With GGA-PBEsol, we obtain for TaIrP (tantalum iridium phosphide) (space group Pnma) a mean density of states in a window of roughly ±0.4 eV centred on EF of 0.641 states/eV per atom. With r²SCAN0, we obtain for AgAuZnGeTe₄ (space group I4̄) a computed band gap of 1.4 eV. Calculations on Sc₄BiSe₃ (scandium bismuth selenide) (space group Pmmm) with PBEsol+SOC (remark: doubtful: it includes the strain energy of another functional's geometry) yield an E_form of -1.4 eV/atom. Calculations on gold replacing cadmium (AuCd) in cubic CdSe (space group F4̄3m) (on 1 of 16 sublattice sites) with GGA-PBEsol yield an energy of substitution of 2.0 eV. Calculations on Na₂YLaTe₄ (sodium yttrium lanthanum telluride) (space group P2/m) with GGA-PBEsol yield a density ρ of 5.072 g/cc, a mean nearest-neighbour distance of 3.127 angstrom, a lattice parameter along the a axis of 7.745 angstrom, a unit cell dimension b of 4.472 angstrom, a lattice parameter c of 7.849 angstrom and a conventional unit-cell parameter β of 109.2 °. With r²SCAN+U, we obtain for the (11̄1) surface plane of MnSnF₄ (manganese tin fluoride) (space group P1̄) (F-terminated, with F and F beneath) an energy of filled surface states above the top of the valence band of 0.17 eV and an isotropic part of the surface stress tensor (positive for tension) of 0.1 N/m. Calculations on InSb (indium antimonide) (space group Pmna) ([001] axis strained uniaxially by -3%) with GGA-PBEsol yield a mean atomic volume of 27 Å³ per atom. Measurements on unstrained InSb (F-43m) find a volume of 33.98 Å³/atom (diffraction). With r²SCAN+rVV10, we obtain for CdIn₂Se₄ (cadmium indium selenide) (space group I4̄2m) an average Bader charge of Cd of 0.77 e, an average Bader charge of In of 1.13 e and an average Bader charge of Se of -0.76 e. With HSE, we obtain for the (100) surface plane of MgNi₂Si₂ (magnesium nickel silicide) (space group I4/mmm) (9.5 Å thin film) a work function Φ of 4.6 eV. With r²SCAN, we obtain for intermetallic Ni₃RuPt₁₂ (space group P4/mmm) an E_form of -0.1 eV/atom. With r²SCAN+rVV10, we obtain for Sc2S3-type Lu₂Se₃ a b-axis hole mass mh,b of 0.65 m_e, a mh* (∥ a) of 0.67 m_e and a c-axis hole mass mh,c of 0.75 m_e. Calculations on Ga₅NP₃As (space group R3m) with GGA-PBEsol yield a polycrystalline shear modulus in the Voigt-Reuss-Hill approximation of 46.30 GPa, a polycrystalline Young's modulus (Hill) of 118.2 GPa, a c11 of 150.0 GPa, a c12 of 63.07 GPa, a c13 of 45.44 GPa and a c33 of 184.3 GPa. Calculations on Li3Sr2HgSb4 (space group P-4m2) with r²SCAN+rVV10 yield an unscreened free-electron (Drude) plasma energy of 4.50 eV, a minimum unscreened plasma energy over polarizations of 0.23 eV, a lowest volume plasmon energy Ep of 12.28 eV, a fraction of incident sunlight absorbed by an opaque specimen of 53 %, a fraction of daylight transmitted by a 10-nm-thick film of 43 % and a spectral width of the indefinite-permittivity range of 1.01 eV. With r²SCAN, we obtain for LaCu₃Si₂ (lanthanum copper silicide) (space group C2/m) a n(La 5d) per atom summed over filled states of 2.4, a centroid of the occupied La 5d PDOS (EF = 0) of -2.49 eV, a n(La 4f) per atom summed over filled states of 0.2, a centroid of the occupied La 4f PDOS (EF = 0) of -1.82 eV, a n(Cu 3d) per atom summed over filled states of 9.7 and a centroid of the occupied Cu 3d PDOS (EF = 0) of -3.41 eV. Calculations on intermetallic FePd₆Ga (space group P4/mmm) with r²SCAN yield a spontaneous magnetization of 0.48 T and a spin polarization ratio at the Fermi level of -25 %. Calculations on a Pt/AlAs(001) Schottky junction with r²SCAN yield an interfacial energy of -1.58 J/m^2. With r²SCAN+rVV10 with HSE06 band edges, we obtain for a vertical PtSeS/ZrSeS heterostructure of monolayers a CBM of PtSeS relative to ZrSeS of 0.268 eV. Calculations on the (001) surface plane of ZnFeAlO₄ (zinc iron aluminum oxide) (space group Imma) (terminated by a half layer of Al₂O₄, with Zn beneath) with r²SCAN+U yield an energy of filled surface states above the top of the valence band of 0.76 eV and an isotropic part of the surface stress tensor (positive for tension) of 1.9 N/m. With r²SCAN, we obtain for L12 Pt3Ag (space group Pm-3m) (at 300 K) a phonon frequency below which 50% of the heat is carried of 61 cm⁻¹ and a phonon frequency below which 90% of the heat is carried of 120 cm⁻¹. With r²SCAN, we obtain for TbMoO₄Br (space group P1̄) (remark: 4f levels left out) a ΔE_hull of 0.0 meV per atom and a density ρ of 5.34 g/cc. With r²SCAN+rVV10, we obtain for the (11-20) surface of CaLaPS (space group R3m) (ending in CaLaPS over CaLaPS) an E_surf of 1.3 J/m^2. Calculations on bismuthinite (Bi2S3) (space group Pnma) (on the r2SCAN+rVV10 structure) with an optimally tuned hybrid with spin-orbit coupling yield a computed min. direct gap of 1.46 eV. When Bi2S3 (Pnma) is measured, the smallest direct gap is 1.7 eV (electrodeposited film). With r²SCAN, we obtain for Pd₈SnAs₂ (palladium tin arsenide) (space group C2/m) a DOS at the Fermi level (SOC included) of 0.42 per eV per atom. With r²SCAN, we obtain for MAX-phase V₂GeC a (1/ρ)(dρ/dT) at 300 K of 0.45 % per K, a volume resistivity at 77 K of 2.4 μΩ-cm, an electrical resistivity ρ at 300 K of a 8 nm wire oriented along the most favourable of the three axes of 43 μΩ-cm, an electronic mean free path λ at T = 300 K weighted by contribution to the current of 4.6 nm, a Drude momentum relaxation time at 300 K of 9.6 fs and a κe (Wiedemann–Franz, 300 K) of 25 W/(m K). With r²SCAN, we obtain for antiperovskite Mn₃RhN (space group Pm3̄m) a density ρ of 7.73 g/cc, an energy above the convex hull of competing phases of -20 meV per atom, a cohesive energy of the solid of 4.50 eV/atom and a D(EF) of 0.39 per eV per atom. With r²SCAN, we obtain for intermetallic MgNiAl₃ (space group Pnma) an imaginary part of the interband dielectric function at 3 eV of 16 and an imaginary part of the interband dielectric function at 5 eV of 5.3. With r²SCAN, we obtain for La₃CuO₆ (lanthanum copper oxide) (space group P2/m) (at a temperature of 300 K) a phonon frequency below which 50% of the heat is carried of 56 cm⁻¹ and a phonon frequency below which 90% of the heat is carried of 248 cm⁻¹. Calculations on La₃NiGaS₇ (lanthanum nickel gallium sulfide) (space group P6₃) (at a temperature of 300 K) with r²SCAN yield a median phonon mean free path for heat conduction of 48 nm, a median group velocity vg of the heat carriers of 2.4 km s⁻¹ and a median relaxation time τ of the heat carriers of 15 ps. With r²SCAN+rVV10 with HSE06 band edges, we obtain for interstitial H in BaPtCl6 (space group C2/c) a N_unpaired (q = +1) of 0.00, a N_unpaired (q = 0) of 1 and a N_unpaired (q = -1) of 0.00. With PBEsol+D3(BJ), we obtain for ordered In₀.₅Al₀.₅P₀.₇₅As₀.₂₅ (space group P4̄m2) a lowest ω_opt(Γ) (< 0 if imaginary) of 45.87 cm⁻¹. Calculations on BaNiCuSi (space group P63mc) with r²SCAN yield an E_form of -0.4 eV/atom. Calculations on intermetallic Zr₆MnAu (space group Pmmm) with r²SCAN yield a density ρ of 8.067 g/cc and a mean nearest-neighbour distance of 2.901 angstrom.